Simulation summary

r2SCAN meta-GGA predicts that BaSnV2O8 (C2/m) has a band gap pressure coefficient of 36.1 meV/GPa, a calculated bandgap volume deformation potential α_V of -1.50 eV, a calculated logarithmic volume derivative of the minimum direct bandgap of -0.80 eV and a bulk modulus −V(∂P/∂V) of 41.6 GPa.
r2SCAN meta-GGA predicts that SrPO3F (P2_1/c) has a band gap pressure coefficient of 94.5 meV/GPa, a calculated bandgap volume deformation potential α_V of -5.28 eV, a calculated logarithmic volume derivative of the minimum direct bandgap of -5.59 eV and a bulk modulus −V(∂P/∂V) of 55.9 GPa.
r²SCAN+U predicts that kosmochlor (NaCrSi2O6) has a band gap pressure coefficient of 36.6 meV/GPa, a calculated bandgap volume deformation potential α_V of -4.80 eV, a calculated logarithmic volume derivative of the minimum direct bandgap of -4.07 eV, a d(log moment)/d(log volume) of 0.10 and a bulk modulus −V(∂P/∂V) of 131 GPa. Experimentally, it has a bulk modulus of 127.5 GPa (single crystal, single-crystal X-ray P-V data to 9.28 GPa).
r2SCAN meta-GGA gives Hf2N2Se (P6_3/mmc) a band gap pressure coefficient of -1.1 meV/GPa, a calculated bandgap volume deformation potential α_V of 0.18 eV, a calculated logarithmic volume derivative of the minimum direct bandgap of -1.10 eV and a bulk modulus −V(∂P/∂V) of 169 GPa.
r2SCAN meta-GGA predicts that ZnO (P3m1) has a band gap pressure coefficient of 9.8 meV/GPa, a calculated bandgap volume deformation potential α_V of -1.47 eV, a calculated logarithmic volume derivative of the minimum direct bandgap of -1.47 eV and a bulk modulus −V(∂P/∂V) of 150 GPa. Measurements on ZnO (P63mc) find a pressure slope of the gap of 23.5 meV/GPa. Measurements on ZnO (wurtzite, P63mc) find a bulk modulus of 143 GPa.
r2SCAN meta-GGA predicts that layered LiNbO2 has a band gap pressure coefficient of 5.4 meV/GPa, a calculated bandgap volume deformation potential α_V of -0.86 eV, a calculated logarithmic volume derivative of the minimum direct bandgap of -0.86 eV and a bulk modulus −V(∂P/∂V) of 158 GPa.
r²SCAN+rVV10 gives Sb2OSeS (C2/m) a band gap pressure coefficient of -114 meV/GPa, a calculated bandgap volume deformation potential α_V of 3.05 eV, a calculated logarithmic volume derivative of the minimum direct bandgap of 2.55 eV and a bulk modulus −V(∂P/∂V) of 26.7 GPa.
r2SCAN meta-GGA gives SrAu2O2 (I4_1/amd) a band gap pressure coefficient of -98.1 meV/GPa, a calculated bandgap volume deformation potential α_V of 6.19 eV, a calculated logarithmic volume derivative of the minimum direct bandgap of 6.19 eV and a bulk modulus −V(∂P/∂V) of 63.0 GPa.